{"formula": "amorphous Hf66Si21Al13 oxynitride with 10% N", "xc": "r2SCAN", "remark": "a learned potential made the glass", "static k value": 15.429}
{"formula": "ZrPd2Cu", "sg": "Pmmn, no. 59", "xc": "r2SCAN", "average imaginary part of the interband relative permittivity (800–2500 nm)": 22}
{"formula": "Zr8CoPd6Au2Pb8", "sg": "P-42m, no. 111", "xc": "PBEsol", "volumetric mass density [g/cm3]": 10.78, "formation energy ΔE_cp relative to the most competing phases [meV atom⁻¹]": 100, "DOS at the Fermi level [per eV per atom]": 0.38}
{"formula": "CoIr2Si2", "sg": "P-3m1, no. 164", "xc": "HSE06", "C33 [GPa]": 473.2, "C44 [GPa]": 138.7, "highest phonon frequency at q = 0 for the cell used in the calculation [1/cm]": 394.9, "Hill-averaged Poisson ratio": 0.293, "longitudinal sound speed in the polycrystalline material [km/s]": 5.695, "transverse sound velocity v_t of the polycrystalline aggregate [km/s]": 3.084}
{"formula": "NaTmSe2", "sg": "R-3m, no. 166", "xc": "HSE06", "maximum site-projected spin moment [Bohr magnetons]": 1.957}
{"formula": "cesium hexachloroosmate(IV) (Cs2OsCl6)", "sg": "Fm-3m, no. 225", "xc": "HSE06", "theoretical smallest direct gap [eV]": 1.63}
{"formula": "Li2TiOsO6", "sg": "R3, no. 146", "xc": "r2SCAN", "magnitude of the Os spin magnetic moment with spin-orbit coupling [Bohr magnetons]": 0.69}
{"formula": "monoclinic Cu2SiS3(010)/cubic CsH(110) heterointerface", "xc": "r²SCAN+rVV10 with HSE06 band edges", "VBM of Cu2SiS3 relative to CsH [eV]": -0.66, "CBM of Cu2SiS3 relative to CsH [eV]": -1.37}
{"formula": "Y6AuTe2", "sg": "Pnma, no. 62", "xc": "r²SCAN+rVV10", "modulus of elasticity in shear [GPa]": 31.0, "E-modulus [GPa]": 79.8, "Poisson's ratio ν": 0.29, "volumetric mass density [g/cm3]": 6.39, "bulk modulus [GPa]": 62.5}
{"formula": "Sn4Ge9Si3", "sg": "P1, no. 1", "case": "In_Ge center (site 7 of 9), on 1 of 18 sublattice sites", "xc": "PBEsol+D3(BJ)", "remark": "doubtful: it includes the strain energy of another functional's geometry", "substitution energy E_sub [eV]": 0.62}
{"formula": "CdBiAs", "sg": "P3m1", "xc": "r²SCAN+rVV10", "formation energy from the elements [eV/atom]": 0.05}
{"formula": "SrGaO", "sg": "P2_1/m, no. 11", "xc": "r2SCAN", "formation energy from the elements [eV/atom]": -1.93}
{"formula": "LaAu(210) surface", "sg": "Pnma, no. 62", "xc": "r2SCAN", "WF [eV]": 2.94}
{"formula": "IrGa on a 3C-SiC(110) substrate", "xc": "r²SCAN with HSE06 band edges", "remark": "this method failed its lab check", "electron barrier height [eV]": 0.93, "hole barrier height [eV]": 1.30}
{"formula": "CaMgRhIn3", "sg": "Pmma, no. 51", "xc": "r2SCAN", "avg. Bader vol. (Ca) [Å3]": 15.2, "avg. Bader vol. (Mg) [Å3]": 6.6, "avg. Bader vol. (Rh) [Å3]": 25.5, "avg. Bader vol. (In) [Å3]": 28.8}
{"formula": "CrICl2", "sg": "C2/m", "xc": "r²SCAN+U+rVV10", "magnetization M [μB/atom]": 0.00}
{"formula": "CeHf3O8", "sg": "P-1", "xc": "Boltzmann equation in r²SCAN", "fractional contribution of intermode tunnelling to κ_ph at T = 300 K from the phonon Boltzmann equation in r2SCAN [%]": 18.18, "r2SCAN Boltzmann-transport lattice thermal conductivity anisotropy (highest/lowest direction) at 300 K": 1.36, "smallest eigenvalue of the κ_L tensor at 300 K (r2SCAN-BTE) [W/m-K]": 2.75, "mean fractional phonon linewidth at T = 300 K from r²SCAN Boltzmann transport calculations [%]": 2.83, "average lattice thermal conductivity at 300 K (r2SCAN) [W/m-K]": 3.28}
{"formula": "K", "sg": "Im-3m", "xc": "AM05", "remark": "from a calculation that gave no moduli", "C44 [GPa]": 2.6, "C66 [GPa]": 2.6, "experimental value": "C44 = 1.88 GPa (single crystal)"}
{"formula": "PZT 25/75 (Pb4ZrTi3O12)", "sg": "I4mm, no. 107", "case": "electrons", "xc": "r²SCAN + SOC", "S (900 K, doping 1e+18 cm⁻³) [μV K⁻¹]": -711, "S (900 K, doping 1e+19 cm⁻³) [μV K⁻¹]": -513, "S (900 K, doping 1e+20 cm⁻³) [μV K⁻¹]": -314, "S (900 K, doping 1e+21 cm⁻³) [μV K⁻¹]": -119}
{"formula": "Hf2TiGa", "sg": "P4/mmm, no. 123", "xc": "r2SCAN", "N(E_F) with SOC [per eV per atom]": 0.78}
{"formula": "LaMgAuP2", "sg": "P3m1, no. 156", "xc": "HSE06 + SOC", "undoped conductivity σ along lattice vector a divided by scattering time τ at 600 K [×10¹⁸ per Ω m s]": 0.0032, "undoped conductivity σ along lattice vector a divided by scattering time τ at 900 K [×10¹⁸ per Ω m s]": 0.082, "undoped electrical conductivity over relaxation time along the c axis at 600 K [×10¹⁸ per Ω m s]": 0.0028, "undoped electrical conductivity over relaxation time along the c axis at 900 K [×10¹⁸ per Ω m s]": 0.066}
{"formula": "cubic CoAl(110)/trigonal Li2ZrF6(10-10) stack", "xc": "r²SCAN+rVV10", "remark": "this method failed a lab check: work of separation", "work of separation (WoS) [J/m^2]": 0.30}
{"formula": "Co2PdSi2", "sg": "P4/mbm, no. 127", "case": "Bi_Si center, on 1 of 12 sublattice sites", "xc": "r2SCAN", "D(E) averaged from about 0.4 eV below to about 0.4 eV above E_F [states/eV per atom]": 0.521}
{"formula": "La2C2Bi", "sg": "C2/c, no. 15", "xc": "r2SCAN", "zz component of the La electric-field-gradient tensor in its principal axis system [×10²¹ V/m²]": -8.98, "(V_xx − V_yy)/V_zz at the La site": 0.40, "absolute value of eQV_zz/h at the lanthanum nucleus [MHz]": 44.7, "frequency of the uppermost La NQR line [MHz]": 9.42, "zz component of the C electric-field-gradient tensor in its principal axis system [×10²¹ V/m²]": -6.36, "(V_xx − V_yy)/V_zz at the C site": 0.20}